B19 WIr in Pmma
functional: PBEsol + spin-orbit coupling
plasma energy (a): 5.8 eV
plasma energy (b): 6.5 eV
plasma energy (c): 5.7 eV

ordered Mg0.25Zn0.75Au in R-3m
functional: DFT (r2SCAN)
density: 13.06 g/cm³
energy above competing phases: 6 meV/atom
cohesive energy: 2.78 eV/atom
states at Fermi level: 0.23 per eV per atom

NaCu(SO4)2 in C2/m
functional: DFT (r2SCAN)
energy above hull: 27 meV/atom
cohesive energy: 4.19 eV/atom
density: 3.26 g/cm³

Y3Cu3Ga in C2/m
functional: DFT (r2SCAN)
permittivity at 633 nm (ε1): -8.9
permittivity at 633 nm (ε2): 13

Ba2Fe3IrAs4 in P2
functional: DFT (r2SCAN)
density: 7.31 g/cm³
cohesive energy: 4.32 eV/atom
states at Fermi level: 0.523 per eV per atom

SrAg2Al5 in Immm, (100) surface plane, outermost layer SrAg2Al5, subsurface SrAg2Al5
functional: DFT (r2SCAN)
work function: 4.1 eV

TiWRh6 in P4/mmm
functional: DFT (r2SCAN)
reflectance (450 nm): 72 %
reflectance (550 nm): 66 %
reflectance (633 nm): 67 %
reflectance (650 nm): 67 %

denningite-type MnTe2O5
functional: r2SCAN+U shifted to the HSE06 gap
onset of direct absorption at 1 per μm: 4.19 eV
computed onset above band gap: 1.00 eV
onset of direct absorption at 10 per μm: 4.93 eV
direct absorption at 589 nm: 0.00 per μm
efficiency of an ideal solar cell 0.5 μm thick by direct absorption: 0.1 %

KCaAs in P4/nmm
functional: PET-OMAD-S (machine-learned potential)
volume: 33 Å³/atom

Cu2CdSnTeSe3 in Cm, tin-site vacancy
functional: r2SCAN+rVV10 with HSE06 band edges
unpaired electrons (charge -1): 1

K2Hg2Te2S in C2/m
functional: r2SCAN+rVV10
formation energy: -0.7 eV/atom

Na2CuP4O12 in C2/c
functional: DFT (r2SCAN)
hole mass (at 9° from [101]): 42 m_e

Ba4Nb14O23 in Cmmm
functional: DFT (r2SCAN)
states at the Fermi level: 0.24 per eV per atom

Sr2Au in C2/m
functional: r2SCAN+rVV10
nearest neighbours (Au–Au): 3.05 Å
nearest neighbours (Sr–Au): 3.18 Å

a-As23Te35Se42
functional: r2SCAN+rVV10
remark: a learned potential made the glass
density: 4.966 g/cm³
Young's modulus: 16.487 GPa
mean coordination: 2.300
mean bond length: 2.555 Å
formation energy: 0.039 eV/atom

ordered In0.25Al0.5Ga0.25P0.75As0.25 in Amm2
functional: DFT-PBEsol
highest zone-centre vibration of the computed cell: 427.6 cm⁻¹
energy of mixing from InGa3P3As and InAl3P3As in the Amm2 structure: -1.307 meV/atom

Ca2Y in P-3m1
functional: DFT (r2SCAN)
nearest neighbours (Ca–Y): 3.77 Å

Y2Ir3GaSi4 in P-4m2, Cd substituting for Ga, 1 in 4
functional: r2SCAN+D3(BJ)-ATM+SOC
density of states within about 0.4 eV of the Fermi level: 0.431 states/eV per atom

Y2TiPt9 in P4/mmm
functional: DFT (r2SCAN)
absorption of a small sphere in water (400 to 700 nm): 8.1 μm²/μm³
absorption of a small sphere in water (700 to 1350 nm): 2.9 μm²/μm³

P-3m1 Sb2Te(0001) on Pnma MoO3(100)
functional: r2SCAN+rVV10
remark: this method failed a lab check: work of separation
work of separation: 0.37 J/m²

RhGeTe4 in C2/m
functional: r2SCAN+rVV10
mean Bader charge (Rh): -0.17 e
mean Bader charge (Ge): 0.36 e
mean Bader charge (Te): -0.05 e

Ti5CuAl4 in P4/mmm
functional: hybrid DFT (HSE06)
remark: doubtful: it includes the strain energy of another functional's geometry
formation energy: -0.4 eV/atom

CaAl2As2O7 in R32, (01-12) surface plane
functional: DFT (r2SCAN)
surface energy: 1.0 J/m2

R-3m RbDyS2(11-20) on R-3m GeSb2Te4(0001)
functional: r2SCAN+rVV10
work of separation: 0.303 J/m²
shortest distance across: 3.29 Å
interface dipole: -0.436 eV

SeI2Cl6 in C2/c
functional: r2SCAN+rVV10
field gradient Vzz (Se): -12.5 ×10²¹ V/m²
field gradient's asymmetry (Se): 0.76
field gradient Vzz (I): 188 ×10²¹ V/m²
field gradient's asymmetry (I): 0.05
quadrupole coupling size (I): 3119 MHz
highest NQR line (I): 935 MHz

WSe2 in P-6m2
functional: r2SCAN+rVV10
hole mass (in the ab plane): 0.84 m_e
hole mass (along c): 1.8 m_e
experimental value: WSe2 (1H monolayer, P63/mmc): hole mass 0.4 m_e (monolayer, doped, scanning SET compressibility); WSe2 (monolayer, P63/mmc): hole mass 0.45 m_e (monolayer, temperature dependence of Shubnikov-de Haas oscillation amplitude)

Rh3V2O10 in P-421m, double counting: following, bands: pbesol, kelvin: 600
functional: PBEsol+DMFT at 600 K
magnetic ions' share of the states at the poorer edge of the gap by DMFT, taken as 0 if there is no gap or a wide band sets it: 0.00 %

NiGa2Se4 in P-3m1, (0001) surface plane, outermost layer Se, subsurface Ga
functional: r2SCAN+rVV10
cleavage energy: 16.7 meV/Å²
tensile surface stress averaged over directions: 0.0 N/m

Cs2SnBr2Cl2 in I4/mmm
functional: r2SCAN+rVV10
mean Bader charge (Cs): 0.87 e
mean Bader charge (Sn): 1.27 e
mean Bader charge (Br): -0.76 e
mean Bader charge (Cl): -0.75 e

Ba2SrV2O8 in R-3m
functional: DFT (r2SCAN)
field gradient Vzz (Ba): -14.4 ×10²¹ V/m²
field gradient's asymmetry (Ba): 0.00
quadrupole coupling size (Ba): 82.2 MHz
highest NQR line (Ba): 41.1 MHz
field gradient Vzz (Sr): -10.9 ×10²¹ V/m²
field gradient's asymmetry (Sr): 0.00

Ta4WRu3 in I4/mmm
functional: DFT (r2SCAN)
mean Bader charge (Ta): 1.11 e
mean Bader charge (W): -0.82 e
mean Bader charge (Ru): -1.21 e

Aurivillius-phase PbBi2Nb2O9 in Cmc21, temperature: 300 K
functional: DFT (r2SCAN)
lattice thermal conductivity within one 100 nm grain (a): 0.97 W/(m K)
lattice thermal conductivity within one 100 nm grain (b): 1.4 W/(m K)
lattice thermal conductivity within one 100 nm grain (c): 1.5 W/(m K)